| Compound | Space group | Case | Method | Calculated lowest direct band-gap energy E_dir [eV] | observed |
|---|---|---|---|---|---|
| Sn3Si11 | I-4m2, tetragonal | - | hybrid DFT (HSE06) | 0.474 | - |
| Sn2As2Te5 | P-3m1 | +1% biaxial strain in the (0001) plane | mTASK | 0.262 | - |
| Sr4SnTe5 | I4/mmm, tetragonal | +1.5% uniaxial strain along [001], other dimensions held | DD-RSH-CAM | 1.208 | - |
| HfSnSe4 | Imm2 | - | hybrid DFT (HSE06) | 1.408 | - |
| Ga4PAs3 | Pm, monoclinic | on the lattice of Al4PAs3 | hybrid DFT (HSE06) | 1.530 | Ga4PAs3 (alloy, F-43m): band gap = 1.72 eV (film, photoluminescence) |
| silver diphosphide | P21/c, monoclinic | - | DSH | 1.334 | - |
| Ga2AlP2As | Cm, monoclinic | - | DFT (r2SCAN) | 1.834 | - |
| Sr2TaNbF14 | Pm, monoclinic | -1.5% biaxial strain in the (001) plane | hybrid DFT (HSE06) | 7.012 | - |
| Be3ZnS3Se | R3m, rhombohedral | - | hybrid DFT (HSE06) | 3.776 | - |
| HgIn4As4S | R3m | - | hybrid DFT (HSE06) | 0.331 | - |
| Hf2S2SeTe | Pm, monoclinic | - | HSEsol | 0.586 | - |
| Ba3CaO4 | Cmmm, orthorhombic | on the lattice of Sr3CaO4 | hybrid DFT (HSE06) | 2.309 | - |
| Zr3SeS5 | R3, rhombohedral | - | rVV10 | 1.262 | - |
| In4Al3P6Sb | R3m, rhombohedral | - | DFT (r2SCAN) | 0.848 | - |
| WMo2STe3Se2 | Cm, monoclinic | -1.5% biaxial strain in the (001) plane | hybrid DFT (HSE06) | 1.864 | - |
| Ga4Se3S5 | P1, triclinic | - | DFT (r2SCAN) | 1.307 | - |